Simulation summary

Crystal  Space group  Case  Theory  Remark  Result  measured
In2AuMg5  No. 55  -  r²SCAN  -  interband contribution to ε2 at 0.5 eV 157; interband contribution to ε2 at 0.75 eV 86; interband contribution to ε2 at 1 eV 57; interband contribution to ε2 at 1.25 eV 46; interband contribution to ε2 at 1.5 eV 36; interband contribution to ε2 at 2 eV 20  -
MgBa2B6O12  No. 148  F_O, 18f site at (0.01, 0.77, 0.08)  r2SCAN with HSE06 band edges  -  transition level ε(1+/1-) measured from the VBM 4.96 eV; transition level ε(1+/1-) measured down from the CBM 2.23 eV  -
Na2Rb2GeS4  No. 15  -  HSE06  -  theoretical band gap Eg 3.53 eV  -
amorphous Be0.9In0.1O1.05 on 4H-SiC  -  -  r2SCAN with hybrid band edges  a learned potential made the glass; this method failed a lab check: barrier for electrons  electron tunneling barrier 0.520 eV  -
RuScK2O6  No. 225  La_Sc, 1 of 4 replaced  OFR2  -  mean density of states in a window of roughly ±0.4 eV centred on EF 0.429 states/eV per atom  -
Al6Co5Pt  No. 65  -  GAM  -  theoretical band gap Eg 0.00 eV  -
Hf4SnC2Sb  P-6m2  -  r²SCAN  -  spectral width of the hyperbolic regime 0.00 eV; average interband dielectric loss factor ε″ over the 800–2500 nm band 31  -
GaIn4As5  No. 44  in the In4GaP5 lattice  r²SCAN  -  theoretical lowest direct band-gap energy E_dir 0.734 eV  In0.8Ga0.2As (alloy, zinc blende, F-43m): band gap = 0.51 eV (film, 300 K, photoluminescence)
BaSrTi2O6  Fm-3m  -  rVV10  -  theoretical band gap Eg 1.77 eV  Ba0.5Sr0.5TiO3 (alloy, Pm-3m): optical gap = 3.96 eV (film)
Ag4SF  No. 2  -  r2SCAN shifted to the HSE06 gap  -  theoretical optical absorption onset relative to Eg 0.69 eV; direct optical absorption onset E_onset at 10 μm⁻¹ 1.49 eV; α at 589 nm (direct transitions only) 25 per μm; ideal PCE at 0.5 μm absorber thickness (direct transitions only) 7.4 %  -
Ga4Hf2Mg2Sc5B16  No. 187  -  r²SCAN  -  cell volume per atom 11.4 Å³/atom  -
RuMoNb6  No. 139  under +1.2% shear between [110] and [001]  r2SCAN+rVV10  -  mean density of states in a window of roughly ±0.2 eV centred on EF 0.619 states/eV per atom  -
SnGa5Mg5  No. 187  -  r²SCAN  -  interband contribution to ε2 at 0.5 eV 170; interband contribution to ε2 at 0.75 eV 117; interband contribution to ε2 at 1 eV 81; interband contribution to ε2 at 1.25 eV 80; interband contribution to ε2 at 1.5 eV 64; interband contribution to ε2 at 2 eV 31  -
Mg3Ba3SbAs2H3  No. 146  -  PBEsol+D3(BJ)  doubtful: it relaxed to a cell whose proportions differ from the given one's by over 8%  enthalpy of formation -0.85 eV/atom  -
CaNdAlO4  I4mm  -  r²SCAN  -  bulk modulus K 176 GPa  -
Fe2Y2O7  No. 227  -  r2SCAN+U  -  Fermi-level DOS projected onto Y 4d orbitals (per eV per Y atom) 0.015; Fermi-level DOS projected onto Fe 3d orbitals (per eV per Fe atom) 0.18; Fermi-level DOS projected onto O 2p orbitals (per eV per O atom) 0.20  -
bixbyite In2O3  -  C_O–F_O center  HSE06  the host may rearrange around C_O–F_O(+5); C_O–F_O(+5) may not be converged; C_O(+6) may not be converged  E_bind (positive = bound) for Fermi level in the middle of the gap -1.23 eV  -
Cd4Ca4SiGe3  No. 107  -  r²SCAN  -  maximum zone-centre vibrational frequency of the computational cell 232.7 1/cm; enthalpy of mixing ΔH_mix from the P4/nmm end members CaCdGe and CaCdSi 0.097 meV/atom  -
Zr5WZn2  I4/mmm  on the lattice of Ti5WZn2  GGA-PBEsol  -  c33 239.5 GPa; c44 99.96 GPa; Poisson's ratio (Hill) 0.381; aggregate compressional wave velocity VP 5.516 km/s; shear sound speed (polycrystalline) 2.417 km/s; Debye characteristic temperature from elastic data 325.8 K  -
Pt8Rh2Fe  No. 12  -  r²SCAN  -  unsigned on-site spin magnetic moment (Fe, w/ SOC) 3.51 Bohr magnetons; unsigned on-site spin magnetic moment (Rh, w/ SOC) 0.66 Bohr magnetons; unsigned on-site spin magnetic moment (Pt, w/ SOC) 0.28 Bohr magnetons; net spin magnetic moment including spin–orbit interaction 6.88 μB per formula unit  -
MgIn2As2  P63/mmc  -  GGA-PBEsol  -  c33 106.5 GPa; c44 19.85 GPa; Poisson's ratio (Hill) 0.288; aggregate compressional wave velocity VP 4.020 km/s; shear sound speed (polycrystalline) 2.194 km/s; Debye characteristic temperature from elastic data 250.8 K  -
V2NbO6  No. 1  -  r2SCAN+U shifted to the HSE06 gap  -  theoretical optical absorption onset relative to Eg 0.04 eV; direct optical absorption onset E_onset at 10 μm⁻¹ 2.57 eV; α at 589 nm (direct transitions only) 0.00 per μm; ideal PCE at 0.5 μm absorber thickness (direct transitions only) 13.3 %  -
CoNi6Pd  P4/mmm  -  r²SCAN  -  volume magnetization μ0M 0.87 T; electron spin polarisation at εF -70 %  -
Sr4TeSe3  No. 123  -  r²SCAN  -  enthalpy of formation -2.27 eV/atom  -